monoclinic Ta3W5Mo4 (C2/m), single copper impurity atom
functional: DFT-PBEsol
E_sol(Cu): 1.68 eV
enthalpy of dissolution per Cu atom at saturation: 1.68 eV
relaxation volume of the Cu solute: -4.9 Å3
solution enthalpy difference (at saturation minus from the element): 0.00 eV

monoclinic ordered Na1.5Li0.5PbO3 (C2/m)
functional: DFT (r2SCAN)
EFG tensor eigenvalue Vzz for Li: 0.019 ×10²¹ V/m²
Li-site field-gradient asymmetry parameter: 0.59
Li quadrupolar coupling constant CQ (absolute value): 0.018 MHz
highest nuclear quadrupole resonance frequency of lithium: 0.010 MHz
EFG tensor eigenvalue Vzz for Pb: 7.20 ×10²¹ V/m²
Pb-site field-gradient asymmetry parameter: 0.19

MgTe (F-43m), I on Te's site
functional: hybrid DFT (HSE06)
ε(+1/0) − Ev: 3.18 eV
Ec − ε(+1/0): 0.15 eV
ε(0/−1) − Ev: 3.30 eV
Ec − ε(0/−1): 0.03 eV

orthorhombic Rb2MnCrS4 (Fddd)
functional: r2SCAN+rVV10
r.m.s. amplitude of vibration of chromium parallel to the a axis at 298 K: 0.098 Å
b-axis RMS displacement of Cr at 298 K: 0.125 Å
Cr c-axis RMS displacement at 298 K: 0.131 Å
r.m.s. amplitude of vibration of sulfur parallel to the a axis at 298 K: 0.122 Å
b-axis RMS displacement of S at 298 K: 0.152 Å
S c-axis RMS displacement at 298 K: 0.153 Å

trigonal silver aluminum sulfide (P3m1)
functional: DFT (r2SCAN)
ΔEf: -0.84 eV/atom

Sc3Fe7Ga2 (R-3m)
functional: DFT (r2SCAN)
number of electrons in occupied 3d states per Sc atom: 1.9
occupied Sc 3d band centre relative to EF: -1.57 eV
number of electrons in occupied 3d states per Fe atom: 6.8
occupied Fe 3d band centre relative to EF: -2.27 eV
number of electrons in occupied 4s states per Ga atom: 1.2
occupied Ga 4s band centre relative to EF: -6.90 eV

rhombohedral BaCa6V4O17 (R-3m), hole transport
functional: HSE06 + SOC
remark: The holes are so heavy that they may hop rather than move in bands, which the calculation assumes
Seebeck coefficient (1e+18 cm⁻³ doping, 300 K): 767 uV/K
Seebeck coefficient (1e+19 cm⁻³ doping, 300 K): 569 uV/K
Seebeck coefficient (1e+20 cm⁻³ doping, 300 K): 370 uV/K
Seebeck coefficient (1e+21 cm⁻³ doping, 300 K): 164 uV/K

orthorhombic La2Au5Al8Si2 (Cmmm)
functional: DFT (r2SCAN)
⟨q_Bader⟩(La): 1.54 e
⟨q_Bader⟩(Au): -3.26 e
⟨q_Bader⟩(Al): 1.80 e
⟨q_Bader⟩(Si): -0.59 e

monoclinic Ho(OH)2Cl (P2_1/m)
functional: r2SCAN+rVV10
remark: 4f levels left out
exfoliation energy: 51.1 meV Å⁻²
layer exfoliation energy (ΔE_exf): 93 meV per atom
depth of the monolayer valence band maximum below the vacuum level: 7.63 eV
monolayer electron affinity: 2.60 eV
overall nucleus-to-nucleus thickness of the 2D sheet: 5.30 Å

orthorhombic LiPb2Br6 (Pnnm)
functional: r2SCAN+rVV10
ωp: 1.34 eV
√⟨v_F²⟩: 1.70 ×10⁵ m/s
ρ0 × λ: 51.0 ×10⁻¹⁶ Ω m²
ħω_p,min: 1.04 eV
maximum plasma energy ħω_p: 1.62 eV
best-axis ρλ: 32.5 ×10⁻¹⁶ Ω m²

monoclinic BiInS3 (P2_1/m), Co_In center
functional: r2SCAN+rVV10 with HSE06 band edges
ε(+3/+2) − Ev: 0.14 eV
Ec − ε(+3/+2): 1.83 eV
ε(+2/0) − Ev: 0.40 eV
Ec − ε(+2/0): 1.57 eV
ε(0/−1) − Ev: 1.04 eV
Ec − ε(0/−1): 0.93 eV

rhombohedral ordered Hf0.75Zr0.25Co2 (R3m)
functional: r2SCAN + SOC
spin contribution to the magnetization: 0.58 T

monoclinic CeTaO4Br (C2/m)
functional: DFT (r2SCAN)
calculated minimum direct band gap with spin-orbit coupling: 0.70 eV

orthorhombic Sc2HfN (Immm)
functional: WC
remark: doubtful: it includes the strain energy of another functional's geometry
ΔEf: -1.11 eV/atom

tetragonal AgCd2AlO4 (I-42m), Si_Al center, in equilibrium with the host's decomposition products
functional: r2SCAN with HSE06 band edges
remark: further charges may be stable; Its formation energy is below zero at every Fermi level, so either the crystal takes up this defect in bulk, or a competing phase that would limit it isn't listed
formation energy (charge +1, Fermi level at VBM): -1.36 eV

trigonal SrPt2O6 (P-31m), evaluated at temperature T = 600 K
functional: DFT (r2SCAN)
remark: metallic, and in good metals electrons carry most of the heat; the lattice part leaves out scattering by electrons, so may be too high
κph ∥ a: 4.5 W m⁻¹ K⁻¹
phonon thermal conductivity along b: 4.5 W m⁻¹ K⁻¹
c-axis phonon thermal conductivity kph: 1.5 W m⁻¹ K⁻¹

P21 HfZrO4(001) [ferroelectric hafnia (100)] on R3m Sb2TeSe2(0001)
functional: r2SCAN+rVV10
ideal work of separation: 0.32 J m⁻²
minimum atom–atom distance between film and substrate: 3.23 Å

trigonal V4Fe3Ru2 (P-3m1)
functional: DFT (r2SCAN)
atomic volume: 12.8 Å^3/atom

trigonal Ag3O (P-31m)
functional: DFT (r2SCAN)
resistivity–mean free path product along the worst axis: 70.5 ×10⁻¹⁶ Ω m²

4H-silicon carbide, interstitial Hf diffusion, charge state 0
functional: DFT (r2SCAN)
remark: The lowest form's or the saddle's largest moves, in the smaller cell and then in HSE06, add up to over 0.8 Å, so HSE06's value is less sure
E_mig within the (0 0 1) plane: 1.98 eV
upper-bound migration barrier for 3D percolation: 2.44 eV

monoclinic Cu3TaTeSe2S (Cm)
functional: r2SCAN shifted to the HSE06 gap
refractive index at 589 nm in a direction 41° from the a axis: 2.88
RI at 589 nm (along b): 2.93
refractive index at 589 nm at 43° to the c axis: 3.02

tetragonal Ra3Np2N6 (I4/mmm)
functional: DFT (r2SCAN)
density of states at the Fermi energy including spin-orbit interaction: 0.48 per eV per atom

rhombohedral NaGdSe2 (R-3m)
functional: r2SCAN+rVV10
F_vib(50 K): 23 meV per atom
F_vib(100 K): 19 meV per atom
F_vib(200 K): -5 meV per atom
F_vib(298 K): -39 meV per atom
F_vib(600 K): -190 meV per atom
F_vib(1000 K): -449 meV per atom

M'-yttrium tantalate
functional: rVV10
calculated direct gap Eg^dir: 4.34 eV
experiment: YTaO4 (C2/c): optical gap 5.0 eV (single crystal, absorption edge from Tauc plots of polarized transmittance)